Computed values

Task: estimate the r2SCAN result for Rb3Y2(AsO4)3 [C2].
Answer: mean atomic volume 15.7 Å³/atom

Q: What does rev-vdW-DF2 give for K2Se4TaTl [I-42m, tetragonal]?
A: The mean atomic volume is 31.7 Å³/atom.

Q: What does PBEsol give for GeNi5 [C2/m, monoclinic]?
A: The mean atomic volume is 10.7 Å³/atom.

Task: estimate the LDA result for CdHg4SeTe4 [R3m, rhombohedral] (biaxial ε∥ = +4.5%, (11-20) plane).
Answer: mean atomic volume 33.8 Å³/atom

Task: estimate the r2SCAN result for InS [Pnnm, orthorhombic].
Answer: mean atomic volume 24.9 Å³/atom
Experimentally, it has a volume of 23.29 Å³/atom (diffraction).

Task: estimate the PBEsol result for Al5MnTi2 [P4/mmm, tetragonal].
Answer: mean atomic volume 14.7 Å³/atom

Q: What does r2SCAN+rVV10 give for Ir2AsO6 [C2/m]?
A: The mean atomic volume is 10.0 Å³/atom.

Q: What does SevenNet-0 (machine-learned potential) give for galena (PbS) [Fm-3m, cubic]?
A: The mean atomic volume is 27.1 Å³/atom.
In the lab, PbS (Fm-3m) shows a volume of 26.15 Å³/atom (diffraction).

Q: What does r2SCAN+rVV10 give for Bi3In3Sr2 [Pmmm, orthorhombic]?
A: The mean atomic volume is 30.1 Å³/atom.

Q: What does PBEsol give for chalcopyrite MgP2Si?
A: The mean atomic volume is 20.7 Å³/atom.
As measured, it has a volume of 20.65 Å³/atom (diffraction).

Q: What does PBEsol give for Ga2S2SeTeZn [P1, triclinic] (+0.8% strain applied along the [001] axis)?
A: The mean atomic volume is 23.7 Å³/atom.

Q: What does r2SCAN give for AlCo2Sn3Y2 [Cm, monoclinic]?
A: The mean atomic volume is 19.6 Å³/atom.